First-principles data

monoclinic Sn2CoCa2 [No. 12] by r²SCAN → energy above the convex hull 129 meV/atom, cohesive energy of the solid 3.55 eV/atom, D(EF) 0.45 per eV per atom, bare Sommerfeld coefficient 5.35 mJ/(mol K²), density 4.92 g cm⁻³, formation enthalpy with spin-orbit coupling -0.472 eV/atom
monoclinic Mo3W2V2 [No. 12] by r²SCAN → energy above the convex hull 12 meV/atom, cohesive energy of the solid 6.13 eV/atom, D(EF) 0.49 per eV per atom, bare Sommerfeld coefficient 8.05 mJ/(mol K²), density 11.97 g cm⁻³, formation enthalpy with spin-orbit coupling -0.094 eV/atom
tetragonal Zn5RuNi2Mg2 [No. 127] by r²SCAN → energy above the convex hull 52 meV/atom, cohesive energy of the solid 2.83 eV/atom, D(EF) 0.29 per eV per atom, bare Sommerfeld coefficient 6.7 mJ/(mol K²), density 7.00 g cm⁻³
rhombohedral Co9Ta2La [No. 166] by r²SCAN → energy above the convex hull 105 meV/atom, cohesive energy of the solid 5.17 eV/atom, D(EF) 0.94 per eV per atom, bare Sommerfeld coefficient 26.5 mJ/(mol K²), density 10.62 g cm⁻³, formation enthalpy with spin-orbit coupling 0.020 eV/atom
orthorhombic Zn2Au [No. 63] by r²SCAN → energy above the convex hull 20 meV/atom, cohesive energy of the solid 2.30 eV/atom, D(EF) 0.24 per eV per atom, bare Sommerfeld coefficient 1.65 mJ/(mol K²), density 11.98 g cm⁻³, formation enthalpy with spin-orbit coupling -0.190 eV/atom
cubic Cu12Sb4S13 [No. 217] by r²SCAN → energy above the convex hull 12 meV/atom, cohesive energy of the solid 3.60 eV/atom, D(EF) 0.60 per eV per atom, bare Sommerfeld coefficient 41.2 mJ/(mol K²), density 5.06 g cm⁻³, formation enthalpy with spin-orbit coupling -0.308 eV/atom; vs lab value: density = 5.024 g/cm³ (tetrahedrite, 299 K, X-ray cell volume), formation enthalpy = -929.8 kJ/mol, or -0.3323 eV/atom (powder, 298 K, EMF with a Cu+ solid electrolyte)
tetragonal Pt3VY2Ge4 [No. 115] by r²SCAN → energy above the convex hull 36 meV/atom, cohesive energy of the solid 5.43 eV/atom, D(EF) 0.31 per eV per atom, bare Sommerfeld coefficient 7.2 mJ/(mol K²), density 9.95 g cm⁻³, formation enthalpy with spin-orbit coupling -0.869 eV/atom
cubic InAuLaSr [No. 216] by r²SCAN → energy above the convex hull 93 meV/atom, cohesive energy of the solid 3.53 eV/atom, D(EF) 0.77 per eV per atom, bare Sommerfeld coefficient 7.28 mJ/(mol K²), density 7.55 g cm⁻³, formation enthalpy with spin-orbit coupling -0.648 eV/atom
Ir2Ga9 [P21/c] by r²SCAN → energy above the convex hull 1 meV/atom, cohesive energy of the solid 3.93 eV/atom, D(EF) 0.20 per eV per atom, bare Sommerfeld coefficient 5.3 mJ/(mol K²), density 9.30 g cm⁻³, formation enthalpy with spin-orbit coupling -0.302 eV/atom; vs lab value: Ir2Ga9 (Rh2Ga9 type, Pc): Sommerfeld coefficient = 6.9 mJ/(mol K²)
orthorhombic Ga3PdHf4 [No. 25] by r²SCAN → energy above the convex hull 52 meV/atom, cohesive energy of the solid 5.33 eV/atom, D(EF) 0.58 per eV per atom, bare Sommerfeld coefficient 10.96 mJ/(mol K²), density 11.48 g cm⁻³, formation enthalpy with spin-orbit coupling -0.573 eV/atom
tetragonal Ga8CoDy2 [No. 123] by r²SCAN → energy above the convex hull 14 meV/atom, D(EF) 0.32 per eV per atom, bare Sommerfeld coefficient 8.4 mJ/(mol K²), density 8.09 g cm⁻³
monoclinic ScCuKS3 [No. 11] by r²SCAN → energy above the convex hull 48 meV/atom, cohesive energy of the solid 4.34 eV/atom, D(EF) 0.56 per eV per atom, bare Sommerfeld coefficient 7.92 mJ/(mol K²), density 2.97 g cm⁻³
Ti2VPt5 [Ibam] by r²SCAN → energy above the convex hull 27 meV/atom, cohesive energy of the solid 6.19 eV/atom, D(EF) 0.64 per eV per atom, bare Sommerfeld coefficient 12.08 mJ/(mol K²), density 15.41 g cm⁻³, formation enthalpy with spin-orbit coupling -0.869 eV/atom
tetragonal AgNi3Sr2Sb4 [No. 115] by r²SCAN → energy above the convex hull 56 meV/atom, cohesive energy of the solid 3.60 eV/atom, D(EF) 0.45 per eV per atom, bare Sommerfeld coefficient 10.5 mJ/(mol K²), density 7.20 g cm⁻³, formation enthalpy with spin-orbit coupling -0.543 eV/atom
tetragonal InCu2Y2 [No. 127] by r²SCAN → energy above the convex hull 0.0 meV/atom, cohesive energy of the solid 4.12 eV/atom, D(EF) 0.80 per eV per atom, bare Sommerfeld coefficient 9.45 mJ/(mol K²), density 6.61 g cm⁻³
CrFe6B2 [Immm] by r²SCAN → energy above the convex hull 161 meV/atom, cohesive energy of the solid 4.89 eV/atom, D(EF) 0.61 per eV per atom, bare Sommerfeld coefficient 12.87 mJ/(mol K²), density 7.38 g cm⁻³
orthorhombic Ga2Ru3Sc [No. 65] by r²SCAN → energy above the convex hull 7 meV/atom, cohesive energy of the solid 5.25 eV/atom, D(EF) 0.70 per eV per atom, bare Sommerfeld coefficient 9.90 mJ/(mol K²), density 9.35 g cm⁻³
orthorhombic ZnPt2Co [No. 47] by r²SCAN → energy above the convex hull 21 meV/atom, cohesive energy of the solid 4.75 eV/atom, D(EF) 0.36 per eV per atom, bare Sommerfeld coefficient 3.40 mJ/(mol K²), density 15.4 g cm⁻³, formation enthalpy with spin-orbit coupling -0.340 eV/atom
orthorhombic Rh5Zr2Sc [No. 55] by r²SCAN → energy above the convex hull 12 meV/atom, cohesive energy of the solid 6.20 eV/atom, D(EF) 0.64 per eV per atom, bare Sommerfeld coefficient 12.08 mJ/(mol K²), density 9.57 g cm⁻³
tetragonal AlFeMnMo [No. 99] by r²SCAN → energy above the convex hull 171 meV/atom, cohesive energy of the solid 4.32 eV/atom, D(EF) 0.69 per eV per atom, bare Sommerfeld coefficient 6.52 mJ/(mol K²), density 7.04 g cm⁻³
monoclinic CoLaC [No. 14] by r²SCAN → energy above the convex hull 25 meV/atom, cohesive energy of the solid 5.63 eV/atom, D(EF) 0.19 per eV per atom, bare Sommerfeld coefficient 1.35 mJ/(mol K²), density 7.46 g cm⁻³
cubic Os4Sm3Ge13 [No. 223] by r²SCAN (remark: 4f levels left out) → energy above the convex hull 43 meV/atom, D(EF) 0.39 per eV per atom, bare Sommerfeld coefficient 18.2 mJ/(mol K²), density 9.57 g cm⁻³, formation enthalpy with spin-orbit coupling -0.332 eV/atom
orthorhombic IrRuFe [No. 44] by r²SCAN → energy above the convex hull 142 meV/atom, cohesive energy of the solid 6.02 eV/atom, D(EF) 0.97 per eV per atom, bare Sommerfeld coefficient 6.87 mJ/(mol K²), density 14.54 g cm⁻³, formation enthalpy with spin-orbit coupling 0.002 eV/atom
FeIr3 [Pm-3m] by r²SCAN → energy above the convex hull 31 meV/atom, cohesive energy of the solid 6.59 eV/atom, D(EF) 0.93 per eV per atom, bare Sommerfeld coefficient 8.80 mJ/(mol K²), density 19.05 g cm⁻³, formation enthalpy with spin-orbit coupling -0.088 eV/atom; vs lab value: density = 19.3 g/cm³ (chengdeite, X-ray density)